According to r2SCAN+rVV10, orthorhombic CdCa₂Sb₂ in Pnma has a lattice thermal conductivity along a at 300 K by the Boltzmann equation in r2SCAN of 0.57 W/(m K), a lattice thermal conductivity along b at 300 K by the Boltzmann equation in r2SCAN of 0.96 W/(m K), a lattice thermal conductivity along c at 300 K by the Boltzmann equation in r2SCAN of 0.65 W/(m K), a free path beyond which half of the heat is carried at 300 K by the Boltzmann equation in r2SCAN of 13.8 nm, a mean lattice thermal conductivity with one isotope of each element at 300 K by the Boltzmann equation in r2SCAN of 0.73 W/(m K) and a share of the heat-carrying phonons' scattering that is by four-phonon collisions at 300 K by the Boltzmann equation in r2SCAN of 21.0 %.
At the r2SCAN+rVV10 level, chalcopyrite cadmium germanium phosphide shows a lattice thermal conductivity along a at 300 K by the Boltzmann equation in r2SCAN of 14.24 W/(m K), a lattice thermal conductivity along b at 300 K by the Boltzmann equation in r2SCAN of 14.24 W/(m K), a lattice thermal conductivity along c at 300 K by the Boltzmann equation in r2SCAN of 13.61 W/(m K), a free path beyond which half of the heat is carried at 300 K by the Boltzmann equation in r2SCAN of 324.5 nm, a mean lattice thermal conductivity with one isotope of each element at 300 K by the Boltzmann equation in r2SCAN of 14.55 W/(m K) and a share of the heat-carrying phonons' scattering that is by four-phonon collisions at 300 K by the Boltzmann equation in r2SCAN of 12.4 %. In the lab, it shows a thermal conductivity of 11 W/(m K) (300 K) and a thermal conductivity of 11 W/(m K) (298 K).
According to r2SCAN, orthorhombic CuCaAs in Pnma has a lattice thermal conductivity along a at 300 K by the Boltzmann equation in r2SCAN of 0.72 W/(m K), a lattice thermal conductivity along b at 300 K by the Boltzmann equation in r2SCAN of 0.95 W/(m K), a lattice thermal conductivity along c at 300 K by the Boltzmann equation in r2SCAN of 0.68 W/(m K), a free path beyond which half of the heat is carried at 300 K by the Boltzmann equation in r2SCAN of 12.9 nm, a mean lattice thermal conductivity with one isotope of each element at 300 K by the Boltzmann equation in r2SCAN of 0.78 W/(m K) and a share of the heat-carrying phonons' scattering that is by four-phonon collisions at 300 K by the Boltzmann equation in r2SCAN of 21.0 %.
According to r2SCAN+rVV10, AgAlP2Se6 in C2 has a lattice thermal conductivity along a at 300 K by the Boltzmann equation in r2SCAN of 1.06 W/(m K), a lattice thermal conductivity along b at 300 K by the Boltzmann equation in r2SCAN of 1.00 W/(m K), a lattice thermal conductivity along c at 300 K by the Boltzmann equation in r2SCAN of 0.46 W/(m K), a free path beyond which half of the heat is carried at 300 K by the Boltzmann equation in r2SCAN of 27.8 nm, a mean lattice thermal conductivity with one isotope of each element at 300 K by the Boltzmann equation in r2SCAN of 0.83 W/(m K) and a share of the heat-carrying phonons' scattering that is by four-phonon collisions at 300 K by the Boltzmann equation in r2SCAN of 19.6 %.
At the r2SCAN level, triclinic ZrBiO₄ in P1̄ shows a lattice thermal conductivity along a at 300 K by the Boltzmann equation in r2SCAN of 2.49 W/(m K), a lattice thermal conductivity along b at 300 K by the Boltzmann equation in r2SCAN of 2.34 W/(m K), a lattice thermal conductivity along c at 300 K by the Boltzmann equation in r2SCAN of 2.20 W/(m K), a free path beyond which half of the heat is carried at 300 K by the Boltzmann equation in r2SCAN of 22.3 nm, a mean lattice thermal conductivity with one isotope of each element at 300 K by the Boltzmann equation in r2SCAN of 2.35 W/(m K) and a share of the heat-carrying phonons' scattering that is by four-phonon collisions at 300 K by the Boltzmann equation in r2SCAN of 7.5 %.
According to r2SCAN, Hg2GeSiP4 in I-4 has a lattice thermal conductivity along a at 300 K by the Boltzmann equation in r2SCAN of 2.70 W/(m K), a lattice thermal conductivity along b at 300 K by the Boltzmann equation in r2SCAN of 2.70 W/(m K), a lattice thermal conductivity along c at 300 K by the Boltzmann equation in r2SCAN of 2.39 W/(m K), a free path beyond which half of the heat is carried at 300 K by the Boltzmann equation in r2SCAN of 85.3 nm, a mean lattice thermal conductivity with one isotope of each element at 300 K by the Boltzmann equation in r2SCAN of 2.65 W/(m K) and a share of the heat-carrying phonons' scattering that is by four-phonon collisions at 300 K by the Boltzmann equation in r2SCAN of 26.0 %.
At the r2SCAN+rVV10 level, tetragonal Ga₈Sr₄Ge₁₅ in I4̄2m shows a lattice thermal conductivity along a at 300 K by the Boltzmann equation in r2SCAN of 1.10 W/(m K), a lattice thermal conductivity along b at 300 K by the Boltzmann equation in r2SCAN of 1.10 W/(m K), a lattice thermal conductivity along c at 300 K by the Boltzmann equation in r2SCAN of 1.22 W/(m K), a free path beyond which half of the heat is carried at 300 K by the Boltzmann equation in r2SCAN of 19.1 nm, a mean lattice thermal conductivity with one isotope of each element at 300 K by the Boltzmann equation in r2SCAN of 1.15 W/(m K) and a share of the heat-carrying phonons' scattering that is by four-phonon collisions at 300 K by the Boltzmann equation in r2SCAN of 18.4 %. In experiments on Ga8Sr4Ge15 (type I clathrate, Pm-3n), the thermal conductivity is 0.9 W/(m K) (298 K). In experiments on Ga8Sr4Ge15 (type-I clathrate, Pm-3n), the thermal conductivity is 1 W/(m K) (298 K).